Computed values

Calculations on KRbTe [P4/nmm] with r2SCAN+rVV10 yield a volume per atom of 43.2 Å^3/atom.

In experiments on ScN (Fm-3m), the volume is 10.94 Å³/atom (diffraction). With r2SCAN+rVV10, we obtain for rock salt scandium nitride a volume per atom of 11.3 Å^3/atom.

Experimentally, CdCO3 (R-3c) has a volume of 11.39 Å³/atom (diffraction). With DFT (PBE), we obtain for otavite (CdCO3) [R-3c] a volume per atom of 12.1 Å^3/atom.

Calculations on TaZr₂C₃ [I4/mmm] with DFT-LDA yield a volume per atom of 11.8 Å^3/atom.